DFT results

* C12H9N3O2S (space group P-1): r2SCAN+rVV10 average QTAIM atomic volume of C 9.4 Å^3, average QTAIM atomic volume of H 6.0 Å^3, average QTAIM atomic volume of O 13.1 Å^3, average QTAIM atomic volume of N 14.5 Å^3, average QTAIM atomic volume of S 34.1 Å^3
* SrGaNbO5 (space group C2/c): DFT (PBEsol) energy at which optical absorption first reaches 10 per micrometre 3.812 eV, reflectance at 589 nm 15.58 %, index of refraction n for 589 nm light 2.304, imaginary refractive index (589 nm) 0.000, index of refraction n for 193 nm light 1.685, imaginary refractive index (193 nm) 0.904
* TiNb2Fe2Ru2Ga (space group P-4m2): DFT (PBEsol) bulk modulus K 228 GPa
* Tl3CuNb2Se12 (space group P21/c): revTPSS E_f -0.47 eV per atom
* Mn4O7F (space group Cc): r2SCAN+U m(F) 0.03 μB
* Mg2Cd2SeS3 (space group Pmm2): DFT (r2SCAN) me* 0.29 m₀
* BaAu4In3 (space group P4/mmm): DFT (r2SCAN) R(450 nm) 75 %, R(550 nm) 74 %, R(633 nm) 75 %, R(650 nm) 76 %
* orthorhombic HgO, shear strain of +2.25% between the [100] and [001] directions: HSE06+BSE lowest direct exciton binding energy 0.527 eV
* Cu5Zn6 (space group Immm): DFT (r2SCAN) Cu 3d projected DOS at the Fermi level (states/eV per Cu atom) 0.082, Zn 3d projected DOS at the Fermi level (states/eV per Zn atom) 0.007
* AlMo(BO3)2 (space group R-3): r2SCAN+U E_f -2.72 eV per atom
* ZnSb2Te (space group R3m), I_{Te} center, site fraction 1/7: DFT-LDA (remark: doubtful: it includes the strain energy of another functional's geometry) substitution energy E_sub -0.04 eV
* Ga4Al2As3Sb3 (space group P3m1): DFT (r2SCAN) mean atomic volume 25.9 Å^3/atom
* Nb5Bi4 (space group I4/m): DFT (r2SCAN) single-crystal elastic constant C11 109 GPa, single-crystal elastic constant C12 100 GPa, single-crystal elastic constant C13 49.4 GPa, single-crystal elastic constant C33 135 GPa, single-crystal elastic constant C44 64.8 GPa, single-crystal elastic constant C66 66.0 GPa
* Ca3PtIn3Ge2 (space group P-62m): DFT (r2SCAN) mean atomic volume 22.9 Å^3/atom
* La2Se3 (space group P21/m), (001) facet, 8.4 Å thick layer: DFT-LDA computed smallest direct gap 0.992 eV; vs expt.: bulk La2Se3 (I-43d): band gap = 2.3 eV
* AgTaS3 (space group Cmcm), Mg substituting for Ag, 1 in 6: optB88-vdW density of electronic states g(E) within roughly 0.4 eV on either side of the Fermi level 0.152 states/eV per atom
* C2H5Cl5GaP5 (space group P21/c): r2SCAN+rVV10 E_f -0.52 eV per atom
* LaCeF6 (space group Amm2): hybrid DFT (HSE06) computed VBM–CBM gap 4.77 eV
* In2Ga2AsP2Sb (space group P2): optB88-vdW mean atomic volume 26.9 Å^3/atom
* C14H20Cl2N4O4 (space group P-1): r2SCAN+rVV10 single-crystal elastic constant C45 0.6 GPa, single-crystal elastic constant C46 1.2 GPa, single-crystal elastic constant C56 4.0 GPa
* Hf2CrN3 (space group I4/mmm), (001) facet, 19.7 Å thick layer: HSEsol (remark: doubtful: this k-mesh is coarse for a metal) WF 1.71 eV
* Ta2CO (space group P3m1): hybrid DFT (HSE06) (remark: without LO-TO splitting) maximum zone-center phonon frequency (no LO-TO splitting) 725 1/cm
* MgS2O7 (space group P-1), at 300 K: DFT (r2SCAN) constant-volume heat capacity 1.92 MJ/(m³ K)
* Sc2SeS (space group P63/mmc), spin-orbit: if heavy: phonons alone in r2SCAN, at 300 K intrinsic (phonon-limited) resistivity ρe-ph at T = 300 K (r²SCAN plus SOC correction, if any) 43.00 μΩ cm, electron mean free path λ at 300 K (r2SCAN, with any SOC correction) 7.8 nm
* SbTeI (space group C2/m): r2SCAN+rVV10 E_f -0.26 eV per atom; vs expt.: formation enthalpy = -55.9 kJ/mol, or -0.193 eV per atom (at 298 K, by electromotive force measurements)
* monoclinic AlNbO4, O_{i} center: hybrid DFT (HSE06) (remark: further charges may be stable) (+1/0) CTL above the VBM 1.09 eV, (+1/0) CTL below the CBM 3.58 eV, (0/−2) CTL above the VBM 2.52 eV, (0/−2) CTL below the CBM 2.15 eV
* Ba2NiAl (space group R3m), using the Ba2IrAl cell parameters: DFT (PBEsol) stiffness matrix element C44 2.98 GPa
* GeSbS (space group Pnna), holes: r2SCAN + SOC Seebeck coefficient α for a doping density of 1e+18/cm³ at 900 K 776 μV/K, Seebeck coefficient α for a doping density of 1e+19/cm³ at 900 K 580 μV/K, Seebeck coefficient α for a doping density of 1e+20/cm³ at 900 K 382 μV/K, Seebeck coefficient α for a doping density of 1e+21/cm³ at 900 K 185 μV/K
* BaZnSn2F8 (space group P-1), conduction electrons: HSE06 + SOC maximum S²σ/τ at 300 K 18 ×10¹⁰ W/(m K² s), maximum S²σ/τ at 600 K 43 ×10¹⁰ W/(m K² s), maximum S²σ/τ at 900 K 61 ×10¹⁰ W/(m K² s)
* InAlN2 (space group Pmc21), V_{Al} center: hybrid DFT (HSE06) (remark: further charges may be stable) (+3/+1) CTL above the VBM 0.81 eV, (+3/+1) CTL below the CBM 1.69 eV, (+1/−2) CTL above the VBM 1.80 eV, (+1/−2) CTL below the CBM 0.70 eV, (−2/−3) CTL above the VBM 2.19 eV, (−2/−3) CTL below the CBM 0.32 eV
* Pd5AgAs (space group P4/mmm): DFT (r2SCAN) color coordinate L* 79, a* (CIELAB colour) 1, CIELAB b* 2, C*ab 2
* Sr2AgSbO6 (space group P21/c), Sb-121 Mossbauer data: DFT (r2SCAN) isomeric shift of Sb referred to InSb 7.59 mm/s, antimony nuclear quadrupole coupling e²Qq 7.37 mm/s, electric field gradient (EFG) Vzz at antimony nuclei -16.8 ×10²¹ V/m², Sb-site field-gradient asymmetry parameter 0.10